Computed values

| formula | space group | system | theory | remark | result | experiment |
|---|---|---|---|---|---|---|
| elemental gallium | P4₂2₁2, tetragonal | nonmagnetic calculation | r2SCAN | - | density 5.94 g/cm³; cohesive energy 2.83 eV/atom; states at Fermi level 0.158 per eV per atom | Ga (Cmce): cohesive energy = 2.81 eV per atom (0 K); Ga (alpha (A11), Cmce): density = 5.91 g/cm³ |
| AuIn₂ | Fm-3m, cubic | [110] axis strained uniaxially by +1.5% | PBEsol+D3 | - | lowest optical phonon at the zone centre (negative if imaginary) 120.4 cm⁻¹ | - |
| BCNa | P6₃/mmc, hexagonal | - | HSEsol | - | calculated smallest direct gap 1.888 eV; median energy of the optical transitions 4.276 eV | - |
| luzonite-type In₀.₂₅Ga₀.₇₅As | - | Si_Ga | DD-RSH-CAM | further charges may be stable | transition level above valence band (+1/0) 1.14 eV; transition level below conduction band (+1/0) 0.00 eV | - |
| O as an interstitial at the interface of NiSi(100) on Si(111) | - | 1.3×10¹⁴ per cm² | r2SCAN | another sort of site lies lower; the contact is strongly strained; an idealized interface; this method failed its lab check | energy relative to the main interface site (as an interstitial, in the interior of Si) 0.37 eV; energy relative to the main interface site (as an interstitial, in the interface) 0.00 eV; energy relative to the main interface site (in place of Ni, in the interior of NiSi) 2.04 eV; energy relative to the main interface site (as an interstitial, in the interior of NiSi) 2.69 eV | - |
| SnTaS2 | P-6m2 | - | r2SCAN | - | volume 21.0 Å³/atom | SnTaS2 (P63/mmc): volume = 20.49 Å³/atom (diffraction) |
| S₂Sb₃ScSe₄ | Pm, monoclinic | - | r2SCAN+D3(BJ) | doubtful | mean electron mass 0.34 m_e | - |
| Cu₆Pd₅Pt | C2/m, monoclinic | - | r2SCAN | - | interband ε2 (3 eV) 10; interband ε2 (5 eV) 5.1 | - |
| CaCoLa₂O₁₂SrTe₂ | R3, rhombohedral | - | PBEsol+DMFT | - | largest lasting moment of a d shell in the paramagnet 2.855 μB; largest instantaneous moment of a d shell 2.885 μB | - |
| Li₂SeO₄·H₂O | P2₁, monoclinic | - | r2SCAN | - | energy above hull 6 meV/atom; cohesive energy 3.86 eV/atom; density 2.59 g/cm³ | density = 2.56 g/cm³ (298 K) |
| Bi₂NpO₆ | Pnnm, orthorhombic | - | r2SCAN | - | mean electron mass 6.70 m_e | - |
| CaMgZn | P-62m | - | r2SCAN | - | permittivity at 633 nm (ε1) -10; permittivity at 633 nm (ε2) 13 | - |